Calculated properties

[GGA-PBEsol] rock salt sodium iodide (NaI): αV/3 (300 K) = 42.43 ppm/K, overall Grueneisen parameter (T = 300 K) = 1.758, Cp at 300 K = 52.24 J/(mol K), S at 298.15 K = 97.78 J/(mol K); vs experiment: linear thermal expansion coefficient 44.7 10⁻⁶/K (300 K), Grüneisen parameter 1.59 (298.15 K, thermodynamic), heat capacity 52.1 J/(mol K) (298 K), standard entropy 99 J/(mol K) (cubic, 298 K)
[GGA-PBEsol] antifluorite sodium selenide (Na2Se) in Fm3̄m: αV/3 (300 K) = 26.68 ppm/K, overall Grueneisen parameter (T = 300 K) = 1.321, Cp at 300 K = 74.16 J/(mol K), S at 298.15 K = 111.42 J/(mol K)